Simulation summary

crystal  space group  system  method  remark  result  lab value
HgI2/GeI2 van der Waals heterostructure  -  -  r²SCAN+rVV10  -  interface binding energy 8.54 meV/Å^2; interlayer distance d 3.749 Å; interface dipole potential step 0.046 eV  -
V4FeGa  C2/m  -  Meep, on r²SCAN  -  wire grid polarizer contrast ratio at 248 nm 25.4 dB; transmission of the wire grid at 248 nm 52 %  -
La3U2O10  P1  -  r²SCAN+U  -  avg. Bader charge (La) 2.17 e; avg. Bader charge (U) 2.94 e; avg. Bader charge (O) -1.24 e  -
La6P3SeS2  C2/m  -  r²SCAN+rVV10  -  formation energy from the elements -2.17 eV per atom  -
amorphous Ge28Sn6Te45Se21  -  -  r²SCAN+rVV10  a learned potential made the glass  vibrational specific heat (harmonic, T = 100 K) 0.189 J g⁻¹ K⁻¹; vibrational specific heat (harmonic, T = 150 K) 0.215 J g⁻¹ K⁻¹; vibrational specific heat (harmonic, T = 200 K) 0.227 J g⁻¹ K⁻¹; vibrational specific heat (harmonic, T = 250 K) 0.234 J g⁻¹ K⁻¹; vibrational specific heat (harmonic, T = 300 K) 0.237 J g⁻¹ K⁻¹; vibrational specific heat (harmonic, T = 400 K) 0.241 J g⁻¹ K⁻¹  -
Ni6AsTe2  I4mm  -  DFT (r2SCAN)  -  real part of the relative permittivity at 633 nm -4.1; imaginary part of the dielectric function at 633 nm 13  -
CoCu2Al4  -  (100)-oriented film, about 12 Å thick (on the ordered crystal's own axes), with Sn for the outermost Al  hybrid DFT (HSE06)  -  calculated band gap Eg 0.00 eV  -
SrAl2SiO3N2  P2_12_12_1  -  DFT (r2SCAN)  -  c-axis electron effective mass 0.38 mₑ; electron mass parallel to the b-axis 0.41 mₑ; me*[100] 0.42 mₑ  -
AgCuN2  C2/m  -  PBEsol+DMFT  -  largest paramagnetic-state d-shell local moment at long times 0.021 Bohr magnetons; max. instantaneous d moment 0.603 Bohr magnetons; quasiparticle mass renormalisation 1.006  -
MgZnO2  I-42d  electrons  HSE06 + SOC  -  thermoelectric power at 300 K and a carrier density of 1e+18 cm⁻³ -348 uV/K; thermoelectric power at 300 K and a carrier density of 1e+19 cm⁻³ -164 uV/K; thermoelectric power at 300 K and a carrier density of 1e+20 cm⁻³ -46 uV/K  -
Ca2PdGa3  Fmmm  -  DFT (r2SCAN)  -  real part of the relative permittivity at 633 nm -5.6; imaginary part of the dielectric function at 633 nm 12  -
Cs2BaSrBi2  P-4m2  -  DFT (PBEsol)  -  average volume per atom 50.6 Å³ per atom  -
C21H14BrClN2  P-1  -  r²SCAN+rVV10  -  average QTAIM atomic volume of C 10.6 Å³; average QTAIM atomic volume of H 6.6 Å³; average QTAIM atomic volume of N 12.9 Å³; average QTAIM atomic volume of Br 35.4 Å³; average QTAIM atomic volume of Cl 28.9 Å³  -
strontium dialuminate (SrAl4O7)  C2/c  -  an optimally tuned hybrid (PBE-based, with a spin-orbit correction)  -  calculated band gap indirectness (E_dir − Eg) from the optimally tuned hybrid 0.00 eV  -
lithium magnesium nitride (LiMgN)  Pnma  -  hybrid DFT (HSE06)  -  calculated direct gap Eg,dir 3.510 eV  LiMgN (alloy, Fm-3m): band gap 3.3 eV
MnCu3  I4/mmm  -  DFT (PBEsol)  -  ρa(300 K) 4.4 micro-ohm cm; c-axis resistivity at 300 K 3.4 micro-ohm cm  -
As8Te3  R-3m  -  r²SCAN+D4  -  average volume per atom 24.6 Å³ per atom  -
Y7FeBr12  P-1  -  r²SCAN+rVV10  -  Nv at 300 K 5.4e+19 cm^-3; ΔE to next VB (same spin) 0.01 eV; energy spacing ΔE between the α- and β-spin valence-band tops 0.16 eV  -
EuCd  Pm-3m  -  DFT (r2SCAN)  -  electronic DOS at the Fermi energy 0.72 per eV per atom  -
W3PdB3  Cmcm  -  DFT (r2SCAN)  -  44 component of the elastic stiffness tensor in Voigt notation 200 GPa; 55 component of the elastic stiffness tensor in Voigt notation 213 GPa; 66 component of the elastic stiffness tensor in Voigt notation 224 GPa  -
KAgHgSe2  C2/m  -  r²SCAN+rVV10 shifted to the HSE06 gap  -  calculated optical absorption onset relative to Eg 0.01 eV; direct absorption edge (α = 10 μm⁻¹) 2.75 eV; optical absorption coefficient for vertical transitions at a wavelength of 589 nm 5.9 per μm; ideal solar cell efficiency for a 0.5 μm thick absorber with direct absorption only 29.5 %  -
KCeMo2O8  P-3m1  -  r²SCAN+U  -  net magnetization 0.08 μB/atom  -
Cs3Pb2MgBr9  P-3m1  -  r²SCAN+rVV10  -  splitting of the top two valence bands 0.43 eV  -
osmium sesquisilicide (Os2Si3)  Pbcn  As atom occupying a Si lattice site, site 8d at 0.13 0.4 0.4, in the growth that favours it most  r²SCAN with HSE06 band edges  -  formation energy with the Fermi level at midgap 0.55 eV  -